{"formula": "cyclohexasulfur (S)", "xc": "HSE06+D3", "V/N [Å³/atom]": 26.0, "experiment": "volume 24.10 Å³/atom (diffraction)"}
{"formula": "pyrite-type SiO2", "xc": "HSE", "V/N [Å³/atom]": 7.2, "experiment": "SiO2 (P3221): volume 12.55 Å³/atom (diffraction)"}